DFT results

r²SCAN+rVV10 gives Sr4GeP4 (P-43n) a lattice contribution to the thermal conductivity along a at room temperature (Boltzmann transport, r2SCAN functional) of 3.41 W/(m·K), a b-axis lattice thermal conductivity at room temperature from the Boltzmann transport equation with r2SCAN of 3.41 W/(m·K), a r2SCAN BTE lattice thermal conductivity along c at room temperature of 3.41 W/(m·K), a phonon mean free path at 50% cumulative lattice thermal conductivity at room temperature (BTE, r2SCAN) of 138.1 nm, an isotopically pure average lattice thermal conductivity at room temperature (r2SCAN, BTE) of 3.41 W/(m·K) and a 4-phonon to total scattering rate ratio for heat-carrying modes (phonon BTE, r2SCAN, 300 K) of 3.0 %.
DFT-r2SCAN gives PbCdSTe (Cm) an E_form of -0.54 eV per atom.
DFT-HSE06 gives Mn2GaC (C2/m) (remark: doubtful) a volume per atom of 12.4 A^3/atom.
QSGW with the vertex gives CsYHgSe3 (Cmcm) (on the r2SCAN+rVV10 structure) a calculated VBM–CBM gap of 3.06 eV. As measured, it has a band gap of 2.54 eV (single crystal, (001) face, single-crystal optical absorption).